When InFe6La12 (Im-3, no. 204) is calculated with r²SCAN, the largest spin moment within a sphere is 2.37 μB.
We ran r²SCAN on Sn2AuAgSr (I-4m2, no. 119) and found that its permittivity at 633 nm (ε1) is 5.1 and its permittivity at 633 nm (ε2) is 12.
We ran r²SCAN+rVV10 on Ti2PdAg (Fm-3m) and found that its energy of formation is -0.16 eV per atom.
When the (101) surface of SrGaAlSe4 (P4/nbm) (4.8 Å film) is calculated with HSE12 (remark: doubtful: it includes the strain energy of another functional's geometry), the surface energy is 0.28 J/m².
We ran r²SCAN on α-CsReO4 (I41/amd) and found that its field gradient Vzz (Cs) is -8.54 ×10²¹ V/m², its field gradient's asymmetry (Cs) is 0.00, its quadrupole coupling size (Cs) is 0.709 MHz, its highest NQR line (Cs) is 0.152 MHz, its field gradient Vzz (Re) is 1.84 ×10²¹ V/m² and its field gradient's asymmetry (Re) is 0.00.
When Co2As (Amm2, no. 38) is calculated with r²SCAN, the elastic constant (C11) is 232 GPa, the elastic constant (C12) is 118 GPa, the elastic constant (C13) is 109 GPa, the elastic constant (C22) is 286 GPa, the elastic constant (C23) is 145 GPa and the elastic constant (C33) is 296 GPa.
When the (10-1) surface of Ba2Bi2O5 (P21/c) (ending in BaO over Bi, from the bulk band edges) is calculated with r²SCAN, the surface ionization energy is 4.09 eV.
We ran r²SCAN on a neutral zirconium-on-gold antisite defect in InAuZr (P63/mmc, no. 194) (36-atom cell, μi = μi(pure element)) and found that its defect formation energy is 1.68 eV.
When SnTe2 (I4/mcm) (on the lattice of PbTe2) is calculated with WC, the density of states within about 0.2 eV of the Fermi level is 0.222 states/eV per atom.
We ran r²SCAN with HSE06 band edges on sulfur-site oxygen in SnS2 (Fd-3m, no. 227) (growth conditions giving the lowest defect formation energy) and found that its formation energy with Fermi level at valence band top (charge +2) is 0.28 eV, its formation energy with Fermi level at valence band top (charge +1) is 0.45 eV, its formation energy with Fermi level at valence band top (charge 0) is 0.69 eV, its formation energy with Fermi level at valence band top (charge -1) is 3.19 eV and its formation energy with Fermi level at valence band top (charge -2) is 5.82 eV.
When SnPbO3 (I4/mcm, no. 140) is calculated with HSE06, the computed band gap is 3.01 eV. Experiment gives SnPbO3 (Fd-3m) a band gap of 2.8 eV (powder, UV-vis diffuse reflectance).
We ran r²SCAN with HSE06 band edges on the zinc oxide (000-1)–palladium monotelluride interface (remark: this method failed its lab check) and found that its electron barrier is 1.41 eV and its hole barrier is 1.09 eV.
When the (100) surface of PdTl2Br2Cl4 (I4/mmm) (10.4 Å film) is calculated with SevenNet-l3i5 (machine-learned potential), the surface energy is 0.05 J/m².
When Ba2CuCoN2 (Pbcm) is calculated with r²SCAN, the largest atomic moment is 1.45 μB, the magnetisation is 0.00 T and the lead of parallel spins over the best other order is -214 meV per magnetic atom.
When chlorine-site sulfur in Suzuki-type CdNa6Cl8 (crystallographic site 24e, x/a = 0.24, y/b = 0, z/c = 0) is calculated with r²SCAN with HSE06 band edges, the transition level above valence band (+3/+2) is 0.60 eV, the transition level below conduction band (+3/+2) is 5.00 eV, the transition level above valence band (+2/+1) is 0.84 eV, the transition level below conduction band (+2/+1) is 4.76 eV, the transition level above valence band (+1/0) is 1.59 eV and the transition level below conduction band (+1/0) is 4.01 eV.
When Ni2Rh4Zn (C2/m) is calculated with r²SCAN, the resistivity times mean free path along worst axis is 15.3 ×10⁻¹⁶ Ω m² and the spin polarisation of current is -21 %.